{"compound": "monoclinic Sc2CaSe4", "space_group": "#10", "system": "at 300 K", "method": "r²SCAN+rVV10", "κ_L along a [W/mK]": 6.3, "lattice thermal conductivity along the b axis [W/mK]": 7.8, "c-axis lattice thermal conductivity [W/mK]": 4.2}
{"compound": "HfSnS3", "space_group": "Pnma", "system": "at 600 K", "method": "r²SCAN+rVV10", "phononic part of the thermal conductivity [W/mK]": 1.0, "k_L (no isotope scattering) [W/mK]": 1.0, "lattice thermal conductivity including grain-boundary scattering (100 nm grains) [W/mK]": 0.86, "lattice thermal diffusivity (D_lat) [mm²/s]": 0.60, "isochoric volumetric heat capacity [MJ/(m³ K)]": 1.71, "heat-capacity-weighted relative anharmonic linewidth (% of phonon frequency)": 6.4}
{"compound": "orthorhombic Cr2PdO6", "space_group": "#58", "system": "at 600 K", "method": "r²SCAN+U", "κ_L along a [W/mK]": 8.1, "lattice thermal conductivity along the b axis [W/mK]": 16, "c-axis lattice thermal conductivity [W/mK]": 14}
{"compound": "rock-salt terbium monosulfide", "system": "at 600 K", "method": "r2SCAN", "remark": "metallic, and in good metals electrons carry most of the heat; the lattice part leaves out scattering by electrons, so may be too high", "phononic part of the thermal conductivity [W/mK]": 20, "k_L (no isotope scattering) [W/mK]": 20, "lattice thermal conductivity including grain-boundary scattering (100 nm grains) [W/mK]": 7.6, "lattice thermal diffusivity (D_lat) [mm²/s]": 11, "isochoric volumetric heat capacity [MJ/(m³ K)]": 1.91, "heat-capacity-weighted relative anharmonic linewidth (% of phonon frequency)": 2.0}
{"compound": "tetragonal ZnEuSbF", "space_group": "#129", "system": "at 300 K", "method": "r2SCAN", "κ_L along a [W/mK]": 2.7, "lattice thermal conductivity along the b axis [W/mK]": 2.7, "c-axis lattice thermal conductivity [W/mK]": 2.1}
{"compound": "perovskite zinc metagermanate", "space_group": "#62", "system": "at 300 K", "method": "r2SCAN", "κ_L along a [W/mK]": 6.9, "lattice thermal conductivity along the b axis [W/mK]": 7.1, "c-axis lattice thermal conductivity [W/mK]": 6.6}
{"compound": "monoclinic IrO2F", "space_group": "#9", "system": "at 600 K", "method": "r2SCAN", "remark": "metallic, and in good metals electrons carry most of the heat; the lattice part leaves out scattering by electrons, so may be too high", "phononic part of the thermal conductivity [W/mK]": 9.4, "k_L (no isotope scattering) [W/mK]": 9.4, "lattice thermal conductivity including grain-boundary scattering (100 nm grains) [W/mK]": 6.8, "lattice thermal diffusivity (D_lat) [mm²/s]": 2.8, "isochoric volumetric heat capacity [MJ/(m³ K)]": 3.32, "heat-capacity-weighted relative anharmonic linewidth (% of phonon frequency)": 2.9}
{"compound": "orthorhombic aluminium antimonate", "space_group": "#65", "system": "at 600 K", "method": "r2SCAN", "κ_L along a [W/mK]": 19, "lattice thermal conductivity along the b axis [W/mK]": 12, "c-axis lattice thermal conductivity [W/mK]": 24}
{"compound": "orthorhombic ZnPrCsTe3", "space_group": "#63", "system": "at 300 K", "method": "r²SCAN+rVV10", "phononic part of the thermal conductivity [W/mK]": 0.89, "k_L (no isotope scattering) [W/mK]": 0.90, "lattice thermal conductivity including grain-boundary scattering (100 nm grains) [W/mK]": 0.76, "lattice thermal diffusivity (D_lat) [mm²/s]": 0.83, "isochoric volumetric heat capacity [MJ/(m³ K)]": 1.08, "heat-capacity-weighted relative anharmonic linewidth (% of phonon frequency)": 3.1}
{"compound": "monoclinic W2BaO6", "space_group": "#12", "system": "at 300 K", "method": "r²SCAN+U", "κ_L along a [W/mK]": 4.0, "lattice thermal conductivity along the b axis [W/mK]": 4.4, "c-axis lattice thermal conductivity [W/mK]": 2.2}
{"compound": "monoclinic GaMnTeO6", "space_group": "#15", "system": "at 600 K", "method": "r²SCAN+U", "phononic part of the thermal conductivity [W/mK]": 4.1, "k_L (no isotope scattering) [W/mK]": 4.1, "lattice thermal conductivity including grain-boundary scattering (100 nm grains) [W/mK]": 3.4, "lattice thermal diffusivity (D_lat) [mm²/s]": 1.1, "isochoric volumetric heat capacity [MJ/(m³ K)]": 3.55, "heat-capacity-weighted relative anharmonic linewidth (% of phonon frequency)": 3.2}
{"compound": "PbCl2-type calcium difluoride", "system": "at 300 K", "experiment": "CaF2 (Fm-3m): thermal conductivity = 9.2 W/(m K) (295 K); CaF2 (fluorite, Fm-3m): thermal conductivity = 9.71 W/(m K)", "method": "r2SCAN", "κ_L along a [W/mK]": 2.9, "lattice thermal conductivity along the b axis [W/mK]": 2.9, "c-axis lattice thermal conductivity [W/mK]": 2.7}
{"compound": "Mg2Ta2VO8", "space_group": "C2/c", "system": "at 600 K", "method": "r²SCAN+U", "κ_L along a [W/mK]": 2.6, "lattice thermal conductivity along the b axis [W/mK]": 3.0, "c-axis lattice thermal conductivity [W/mK]": 3.6}
{"compound": "CsLa2CuSe4", "space_group": "Cmcm", "system": "at 300 K", "method": "r²SCAN+rVV10", "κ_L along a [W/mK]": 2.6, "lattice thermal conductivity along the b axis [W/mK]": 1.5, "c-axis lattice thermal conductivity [W/mK]": 1.7}
{"compound": "orthorhombic diindium tritelluride", "space_group": "#44", "system": "at 600 K", "method": "r²SCAN+rVV10", "κ_L along a [W/mK]": 1.1, "lattice thermal conductivity along the b axis [W/mK]": 0.60, "c-axis lattice thermal conductivity [W/mK]": 0.54}
{"compound": "CoSnO3", "space_group": "R-3", "system": "at 600 K", "method": "r²SCAN+U", "phononic part of the thermal conductivity [W/mK]": 5.1, "k_L (no isotope scattering) [W/mK]": 5.1, "lattice thermal conductivity including grain-boundary scattering (100 nm grains) [W/mK]": 3.6, "lattice thermal diffusivity (D_lat) [mm²/s]": 1.5, "isochoric volumetric heat capacity [MJ/(m³ K)]": 3.38, "heat-capacity-weighted relative anharmonic linewidth (% of phonon frequency)": 3.6}
{"compound": "Mn2VO5", "space_group": "C2/c", "system": "at 300 K", "method": "r²SCAN+U", "phononic part of the thermal conductivity [W/mK]": 3.6, "k_L (no isotope scattering) [W/mK]": 3.6, "lattice thermal conductivity including grain-boundary scattering (100 nm grains) [W/mK]": 3.0, "lattice thermal diffusivity (D_lat) [mm²/s]": 1.4, "isochoric volumetric heat capacity [MJ/(m³ K)]": 2.57, "heat-capacity-weighted relative anharmonic linewidth (% of phonon frequency)": 3.4}
{"compound": "rhombohedral scandium tribromide", "space_group": "#148", "system": "at 300 K", "method": "r²SCAN+rVV10", "phononic part of the thermal conductivity [W/mK]": 1.8, "k_L (no isotope scattering) [W/mK]": 1.8, "lattice thermal conductivity including grain-boundary scattering (100 nm grains) [W/mK]": 1.4, "lattice thermal diffusivity (D_lat) [mm²/s]": 1.4, "isochoric volumetric heat capacity [MJ/(m³ K)]": 1.32, "heat-capacity-weighted relative anharmonic linewidth (% of phonon frequency)": 2.3}
{"compound": "orthorhombic BaP", "space_group": "#61", "system": "at 300 K", "method": "r²SCAN+rVV10", "κ_L along a [W/mK]": 3.0, "lattice thermal conductivity along the b axis [W/mK]": 2.6, "c-axis lattice thermal conductivity [W/mK]": 1.5}
{"compound": "TeSe", "space_group": "P1", "system": "at 600 K", "method": "r²SCAN+rVV10", "κ_L along a [W/mK]": 0.65, "lattice thermal conductivity along the b axis [W/mK]": 0.58, "c-axis lattice thermal conductivity [W/mK]": 1.3}
{"compound": "cubic Mo2MgO4", "space_group": "#227", "system": "at 300 K", "method": "r²SCAN+U", "phononic part of the thermal conductivity [W/mK]": 31, "k_L (no isotope scattering) [W/mK]": 33, "lattice thermal conductivity including grain-boundary scattering (100 nm grains) [W/mK]": 13, "lattice thermal diffusivity (D_lat) [mm²/s]": 12, "isochoric volumetric heat capacity [MJ/(m³ K)]": 2.59, "heat-capacity-weighted relative anharmonic linewidth (% of phonon frequency)": 0.50}
{"compound": "hexagonal GaMnY3S7", "space_group": "#173", "system": "at 300 K", "method": "r2SCAN", "phononic part of the thermal conductivity [W/mK]": 1.9, "k_L (no isotope scattering) [W/mK]": 1.9, "lattice thermal conductivity including grain-boundary scattering (100 nm grains) [W/mK]": 1.4, "lattice thermal diffusivity (D_lat) [mm²/s]": 1.0, "isochoric volumetric heat capacity [MJ/(m³ K)]": 1.82, "heat-capacity-weighted relative anharmonic linewidth (% of phonon frequency)": 2.4}
{"compound": "orthorhombic Sn2Zn3O7", "space_group": "#36", "system": "at 600 K", "method": "r2SCAN", "phononic part of the thermal conductivity [W/mK]": 3.2, "k_L (no isotope scattering) [W/mK]": 3.2, "lattice thermal conductivity including grain-boundary scattering (100 nm grains) [W/mK]": 2.5, "lattice thermal diffusivity (D_lat) [mm²/s]": 0.92, "isochoric volumetric heat capacity [MJ/(m³ K)]": 3.49, "heat-capacity-weighted relative anharmonic linewidth (% of phonon frequency)": 4.8}
{"compound": "24R-carborundum", "system": "at 300 K", "experiment": "SiC (4H, P63mc): thermal conductivity = 4.9 W/(cm K) (298 K, high purity)", "method": "r2SCAN", "phononic part of the thermal conductivity [W/mK]": 380, "k_L (no isotope scattering) [W/mK]": 420, "lattice thermal conductivity including grain-boundary scattering (100 nm grains) [W/mK]": 89, "lattice thermal diffusivity (D_lat) [mm²/s]": 180, "isochoric volumetric heat capacity [MJ/(m³ K)]": 2.14, "heat-capacity-weighted relative anharmonic linewidth (% of phonon frequency)": 0.13}
{"compound": "Ba2ZnSe3", "space_group": "Pnma", "system": "at 300 K", "method": "r²SCAN+rVV10", "κ_L along a [W/mK]": 1.2, "lattice thermal conductivity along the b axis [W/mK]": 2.1, "c-axis lattice thermal conductivity [W/mK]": 1.2}
{"compound": "monoclinic CoNiCa2Si4O12", "space_group": "#5", "system": "at 600 K", "method": "r²SCAN+U", "κ_L along a [W/mK]": 3.2, "lattice thermal conductivity along the b axis [W/mK]": 2.9, "c-axis lattice thermal conductivity [W/mK]": 5.6}
{"compound": "CaLa2S2F4", "space_group": "I4/mmm", "system": "at 300 K", "method": "r2SCAN", "κ_L along a [W/mK]": 4.4, "lattice thermal conductivity along the b axis [W/mK]": 4.4, "c-axis lattice thermal conductivity [W/mK]": 2.5}
{"compound": "monoclinic BiAgO2", "space_group": "#11", "system": "at 300 K", "method": "r²SCAN+rVV10", "κ_L along a [W/mK]": 1.2, "lattice thermal conductivity along the b axis [W/mK]": 5.7, "c-axis lattice thermal conductivity [W/mK]": 3.8}
{"compound": "hexagonal GaSrSbO", "space_group": "#186", "system": "at 600 K", "method": "r2SCAN", "phononic part of the thermal conductivity [W/mK]": 3.1, "k_L (no isotope scattering) [W/mK]": 3.2, "lattice thermal conductivity including grain-boundary scattering (100 nm grains) [W/mK]": 2.3, "lattice thermal diffusivity (D_lat) [mm²/s]": 1.9, "isochoric volumetric heat capacity [MJ/(m³ K)]": 1.70, "heat-capacity-weighted relative anharmonic linewidth (% of phonon frequency)": 3.5}
{"compound": "Cd3Mn2Te5", "space_group": "I-4m2", "system": "at 300 K", "method": "r²SCAN+rVV10", "κ_L along a [W/mK]": 4.1, "lattice thermal conductivity along the b axis [W/mK]": 4.1, "c-axis lattice thermal conductivity [W/mK]": 3.0}
{"compound": "tetragonal Zn2GeSiN4", "space_group": "#121", "system": "at 600 K", "method": "r2SCAN", "phononic part of the thermal conductivity [W/mK]": 25, "k_L (no isotope scattering) [W/mK]": 27, "lattice thermal conductivity including grain-boundary scattering (100 nm grains) [W/mK]": 12, "lattice thermal diffusivity (D_lat) [mm²/s]": 7.4, "isochoric volumetric heat capacity [MJ/(m³ K)]": 3.43, "heat-capacity-weighted relative anharmonic linewidth (% of phonon frequency)": 1.3}
{"compound": "BaSm2PtO5", "space_group": "P4/mbm", "system": "at 300 K", "method": "r2SCAN", "κ_L along a [W/mK]": 2.9, "lattice thermal conductivity along the b axis [W/mK]": 2.9, "c-axis lattice thermal conductivity [W/mK]": 3.7}